Crystal	Symmetry	Case	Method	Result	measured
Ba6FNSn2	Fm-3m, No. 225	-	r2SCAN+rVV10	imaginary part of the interband dielectric function at 3 eV 8.1; imaginary part of the interband dielectric function at 5 eV 4.5	-
Al4As4InP	R3m, No. 160	-0.75% uniaxial strain along [0001]	r2SCAN meta-GGA	softest optical mode frequency at q = 0 (negative if unstable) 43.22 cm^-1; orientationally averaged electronic relative permittivity εr,∞ 8.567; long-wavelength index of refraction (isotropic average) 2.927	-
Au4Ga4In3	Immm, No. 71	-	r2SCAN meta-GGA	formation enthalpy -0.17 eV/atom	-
Cs2UI6	Fm-3m	-	r2SCAN+U	largest sphere-integrated spin magnetic moment 2.05 μ_B	-
film of trigonal Rb2PtC2(11-20) on monoclinic ZnV2O6(10-1)	-	-	r2SCAN+rVV10	work of separation (WoS) 0.87 J m⁻²; smallest cross-interface atomic separation 2.45 Å; interface dipole potential step ΔV -2.65 eV	-
Cu2MgS4Si	Pmn21, No. 31	-	r2SCAN meta-GGA	volume 18.7 Å³ per atom	volume = 18.83 Å³/atom (293 K, diffraction)
Ce4LiOS6	P63mc, No. 186	-	r2SCAN meta-GGA	volume 20.9 Å³ per atom	-
Ni4O9Ta2	P-3c1, No. 165	-	r2SCAN+U	mean free path at which the normalized cumulative κph reaches 0.5 at 600 K in r²SCAN+U BTE calculations 35.2 nm; r2SCAN+U BTE 4ph share of heat-carrying phonon scattering at T = 600 K 8.0 %	-
CoPtSe4	P2/m, No. 10	2D slab, 1 layer	DFT-LDA	cleaving energy 0.79 J m⁻²	-
Ca2MnF6	P42/mnm	-	r2SCAN+U	calcium electric field gradient (Vzz) 2.54 ×10²¹ V/m²; quadrupole asymmetry parameter for calcium 0.27; abs(CQ) for Ca 2.51 MHz; highest zero-field quadrupole resonance frequency of the Ca nuclei 0.534 MHz; manganese electric field gradient (Vzz) 2.59 ×10²¹ V/m²; quadrupole asymmetry parameter for manganese 0.33	-
AsLaO3	P21/m, No. 11	-	r2SCAN meta-GGA	isochoric specific heat capacity (298 K) 0.381 J/(g K)	-
film of cubic LiCl(100) on orthorhombic Rb2PtS2(011), lattice match 2	-	-	r2SCAN+rVV10	work of separation (WoS) 0.365 J m⁻²; smallest cross-interface atomic separation 2.56 Å; interface dipole potential step ΔV 1.48 eV	-